Simulation summary

We ran r²SCAN on Co3Si7 (Im-3m) and found that its B_0 is 185 GPa. We ran r²SCAN on cubic Nb3Ti13N16 (Pm-3m, No. 221) and found that its B_0 is 303 GPa. We ran r²SCAN on SiB (P63/mmc) and found that its B_0 is 157 GPa. We ran r²SCAN on orthorhombic AlNiSi (Pnma, No. 62) and found that its B_0 is 150 GPa. When ReP3 (Pnma) is calculated with r²SCAN, the B_0 is 182 GPa. When orthorhombic CdPd2Ca2 (Immm, No. 71) is calculated with r²SCAN, the B_0 is 65 GPa. When BaSiTeO6 (P312) is calculated with r²SCAN, the B_0 is 117 GPa. When rhombohedral Al2Mg3Se6 (R3, No. 146) is calculated with r²SCAN+rVV10, the B_0 is 37 GPa. When orthorhombic V2Ni3O8 (Cmce, No. 64) is calculated with vdW-DF-cx, the B_0 is 143 GPa. Experiment gives V2Ni3O8 (Cmce) a bulk modulus of 143 GPa (powder, high-pressure X-ray diffraction to 7.6 GPa). When Hf3Ru3GeAs2 (P-62m) is calculated with r²SCAN, the B_0 is 210 GPa. When monoclinic TiHfS6 (Pm, No. 6) is calculated with r²SCAN+rVV10, the B_0 is 44 GPa. When tetragonal InIr2B2 (I4/mmm, No. 139) is calculated with r²SCAN, the B_0 is 198 GPa. When LaCu2Sb2 (P4/nmm) is calculated with r²SCAN+rVV10, the B_0 is 84 GPa. When orthorhombic Ga2AlCo9 (Immm, No. 71) is calculated with PBEsol, the B_0 is 208 GPa. When monoclinic InPt (C2/m, No. 12) is calculated with r²SCAN, the B_0 is 147 GPa. When tetragonal RuMnBaP2 (I-4m2, No. 119) is calculated with r²SCAN, the B_0 is 84 GPa.